When Ni15AlSi4 [P4/mmm] is calculated with r²SCAN, the formation energy is -0.43 eV/atom.
We ran r²SCAN on RaAl2As2O7 [R32] and found that its field gradient Vzz (As) is -26.1 ×10²¹ V/m², its field gradient's asymmetry (As) is 0.00, its quadrupole coupling size (As) is 196 MHz and its highest NQR line (As) is 98.0 MHz.
We ran r²SCAN on Hg2SnSiP4 [Fmm2] (remark: doubtful: the gap is so narrow that the bands may be crossed or inverted) and found that its calculated band gap is 0.10 eV.
As measured, MoP (P-6m2) has a Debye temperature of 573 K (hexagonal WC-type, single crystal, calorimetric, specific heat). When hexagonal molybdenum phosphide is calculated with PET-OMAD-S (machine-learned potential), the elastic constant C44 is 161.2 GPa, the Poisson's ratio (Hill average) is 0.281, the longitudinal speed of sound in a polycrystal is 7.002 km/s, the transverse speed of sound in a polycrystal is 3.864 km/s and the elastic Debye temperature is 531.0 K.
We ran r²SCAN on HfZrV2As2 [I4mm] and found that its states at the Fermi level per eV per atom of its element (Hf 5d) is 0.59, its states at the Fermi level per eV per atom of its element (Zr 4d) is 0.65, its states at the Fermi level per eV per atom of its element (V 3d) is 0.70, its states at the Fermi level per eV per atom of its element (As 4s) is 0.009 and its states at the Fermi level per eV per atom of its element (As 4p) is 0.089.
We ran r²SCAN on V2Cr4Al3C3 [C2/c] (remark: metallic, and in good metals electrons carry most of the heat) and found that its bulk over shear modulus is 1.19, its longitudinal sound speed is 8.03 km/s, its transverse sound speed is 5.05 km/s, its mean sound speed is 5.56 km/s, its Debye temperature is 734 K and its minimum lattice thermal conductivity is 2.0 W/(m K).
When MgTi2CoIr2Al2 [P-4m2] is calculated with r²SCAN, the states at the Fermi level per eV per atom of its element (Ti 3d) is 0.75, the states at the Fermi level per eV per atom of its element (Co 3d) is 0.49, the states at the Fermi level per eV per atom of its element (Ir 5d) is 0.24 and the states at the Fermi level per eV per atom of its element (Al 3p) is 0.27.
We ran r²SCAN on Fe17Ni12 [I-43m] and found that its volume is 11.5 Å³/atom.
When ThHg3 [P6_3/mmc] is calculated with r²SCAN, the interband ε2 (0.5 eV) is 75, the interband ε2 (0.75 eV) is 72, the interband ε2 (1 eV) is 57, the interband ε2 (1.25 eV) is 36, the interband ε2 (1.5 eV) is 26 and the interband ε2 (2 eV) is 12.
When a (010)-oriented slab of Y3FeAg (roughly 8 angstroms thick, using the ordered phase's crystallographic axes, outermost silver atoms replaced by copper) is calculated with HSE06, the magnetic moment is 0.12 μB/atom.
When dashkovaite (magnesium formate dihydrate) is calculated with r2SCAN+rVV10, the mean on site force constant (Mg) is 181 N/m, the mean on site force constant (H) is 245 N/m, the mean on site force constant (C) is 942 N/m and the mean on site force constant (O) is 477 N/m.
We ran r2SCAN+rVV10 on Pt3TeS8 [R-3m] and found that its energy above hull is 78 meV/atom, its cohesive energy is 4.04 eV/atom, its density is 6.40 g/cm³ and its formation energy with spin-orbit coupling is -0.255 eV/atom.
We ran r2SCAN+rVV10 on Pm-3m Fe4N(100) covered by Fm-3m HoS(100) and found that its work of separation is 1.94 J/m², its shortest distance across is 2.25 Å and its contact potential is -1.77 eV.
We ran r²SCAN on La4MgMo2O12 [C2/m] and found that its density is 5.76 g/cm³, its energy above competing phases is 96 meV/atom and its cohesive energy is 6.38 eV/atom.
When a substitutional Mn impurity at the Sn site (Mn_Sn) in Zn2SnSe4 [I-4] is calculated with r2SCAN+rVV10 with HSE06 band edges, the zero phonon line (electron capture at charge 0) is 1.00 eV, the relaxation energy (electron capture at charge 0) is 0.24 eV, the mean phonon energy (electron capture at charge 0) is 19 meV and the emission peak if radiative (electron capture at charge 0) is 0.76 eV.
When LaBS3 [P2_1/m] is calculated with r²SCAN, the mean on site force constant (La) is 87 N/m, the mean on site force constant (B) is 307 N/m and the mean on site force constant (S) is 162 N/m.
When Ba2Pt6GaAs [R-3m] is calculated with PBEsol (remark: without LO-TO splitting), the highest zone-center phonon is 288 cm-1.
When berndtite (tin disulfide) [P-3m1] is calculated with HSE06+D3, the highest phonon at Γ with LO-TO splitting is 373 cm⁻¹.
When Fm-3m Ar(100) covered by Cmcm ZrGe2(010) is calculated with r2SCAN+rVV10, the shortest distance across is 3.16 Å.
We ran LDA on Sc4PSb3 [Cmmm] and found that its lowest optical phonon at the zone centre (negative if imaginary) is 83.74 cm⁻¹.
When Ca12Bi4PN3 [Im-3m] is calculated with r2SCAN+rVV10, the field gradient's asymmetry (N) is 0.00, the quadrupole coupling size (N) is 0.857 MHz and the highest NQR line (N) is 0.643 MHz.
We ran rVV10 on Na7Co2O6 [C2/c] and found that its lattice constant a is 14.688 Å, its lattice constant b is 5.742 Å, its lattice constant c is 10.588 Å and its cell angle β is 105.48 degrees.
When VPdPt [Cmcm] is calculated with r²SCAN, the Curie Weiss temperature is -573 K.
When P-3m1 Ge2Sb2Te5(0001) covered by Pbcn W2C(101) is calculated with r2SCAN+rVV10 (remark: this method failed a lab check: work of separation), the work of separation is 2.33 J/m².